DFT results

Q: What does LDA give for CaMg2C3N6 (C2/m, no. 12)?
A: The electron effective mass m* is 0.85 m0.

Task: estimate the PBE result for ST12 Ge.
Answer: mass density 5.61 g/cc, E_hull (compound itself excluded from the hull) 143 meV/atom and atomisation energy per atom 3.59 eV per atom
In the lab, it shows a density of 5.88 g/cm³ (γ, tP12, metastable, decompressed from high pressure). In the lab, Ge (Fd-3m) shows a cohesive energy of 3.85 eV per atom (experimental).

Q: What does r2SCAN+D4 give for LaSCl (P4/nmm, no. 129)?
A: The volume is 27.1 Å3/atom.
When LaSCl (Pbcm) is measured, the volume is 28.01 Å³/atom (diffraction).

Task: estimate the r2SCAN result for ErPt2B (P6_222, no. 180).
Answer: energy released on O2 uptake 9.22 eV per molecule and first-step gravimetric O2 capacity 2.8 %

Q: What does r2SCAN give for SrHF (P4/nmm, no. 129)?
A: The total magnetic moment per atom is 0.00 μB per atom.

Task: estimate the r2SCAN result for NaBiTi2O6 (P4mm, no. 99).
Answer: computed bandgap 2.83 eV
Measurements on Bi0.5Na0.5TiO3 (rhombohedral perovskite, R3c) find a band gap of 3.3 eV.

Task: estimate the LDA result for M'-YTaO4 (P2/c, no. 13).
Answer: electron effective mass m* 1.60 m0

Task: estimate the PBEsol result for TiGeSb (P4/nmm).
Answer: computed bandgap 0.00 eV

Q: What does PW91 give for TaNb3 (Pm-3n, no. 223)?
A: The volume is 18.6 Å3/atom.

Q: What does PBEsol give for Hf4PdAg (P4/mmm, no. 123)?
A: The ξ0 (clean limit) is 1887 nm, the product λ⟨ω²⟩ of EPC constant and mean square phonon frequency is 55 meV², the λL (clean limit) is 63 nm and the electron-phonon-coupling-weighted log-average phonon energy is 9.5 meV.

Q: What does PBEsol give for GaBPSb (P3m1, no. 156) (remark: doubtful)?
A: The one-third of the trace of the high-frequency dielectric tensor is 11.47, the orientation-averaged phonon thermal conductivity at 300 K is 68.80 W/m-K, the lattice thermal conductivity perpendicular to the c axis at 300 K is 76.07 W/m-K, the c-axis component of the lattice thermal conductivity tensor at 300 K is 54.26 W/m-K, the isotropic average of the lattice thermal conductivity tensor at 300 K in the absence of isotopic disorder is 72.55 W/m-K and the directionally averaged long-wavelength refractive index is 3.386.

Q: What does r2SCAN+rVV10 give for the (10-17) surface of TiMoN2 (R-3m, no. 166) (remark: perhaps lowered by a distortion)?
A: The surface energy σ is 1.55 J/m^2.

Task: estimate the r2SCAN+rVV10 result for PbHgF4 (I41/amd).
Answer: enthalpy of formation -2.12 eV per atom

Task: estimate the r2SCAN result for Li2GeO3 (C2/c, no. 15).
Answer: total magnetic moment per atom 0.00 μB per atom

Q: What does r2SCAN give for HfTaC2 (R-3m, no. 166)?
A: The mass density is 13.58 g/cc, the atomisation energy per atom is 8.32 eV per atom and the D(EF) is 0.27 per eV per atom.
In the lab, Ta0.5Hf0.5C (alloy, rock salt, Fm-3m) shows a density of 13.6 g/cm³ (X-ray diffraction).

Q: What does r2SCAN+U give for SrCo2O4 (Ama2, no. 40)?
A: The mass density is 4.49 g/cc.

Task: estimate the r2SCAN+rVV10 result for CaHfCl6 (P312, no. 149).
Answer: volume 28.4 Å3/atom

Task: estimate the r2SCAN result for Gd2OCl4 (P21/m).
Answer: mass density 4.84 g/cc, E_hull (compound itself excluded from the hull) 43 meV/atom and atomisation energy per atom 5.19 eV per atom

Task: estimate the PET-MAD-S 1.6 (machine-learned potential) result for Al3Sb2As (I-4m2, no. 119).
Answer: enthalpy of formation -0.35 eV per atom

Q: What does r2SCAN give for CuRhTeSe3 (P-1, no. 2)?
A: The mass density is 7.27 g/cc, the E_hull (compound itself excluded from the hull) is 42 meV/atom, the atomisation energy per atom is 3.49 eV per atom and the D(EF) is 0.30 per eV per atom.

Task: estimate the r2SCAN result for alpha-ThSi2-type LaSi2 (I41/amd) (remark: doubtful: it includes the strain energy of another functional's geometry).
Answer: enthalpy of formation -0.70 eV per atom
Experiment gives it a formation enthalpy of -183 kJ/mol, or -0.633 eV/atom (298 K).

Q: What does PBE give for Sr2LaBi2F13 (Cm) (no spin)?
A: The mass density is 5.82 g/cc and the atomisation energy per atom is 4.79 eV per atom.

Q: What does r2SCAN give for CsNb3O6 (P-62m, no. 189)?
A: The maximum magnetic moment on an individual atom is 0.16 μB, the saturation magnetisation μ_0M_s is 0.08 T, the magnitude of the spin polarisation P at the Fermi energy is 82 % and the energy advantage of parallel spin alignment over the best alternative arrangement is 11 meV per magnetic atom.

Q: What does r2SCAN give for MgZn4S5 (R3m, no. 160)?
A: The hole effective mass (harmonic mean over directions) is 0.518 m0.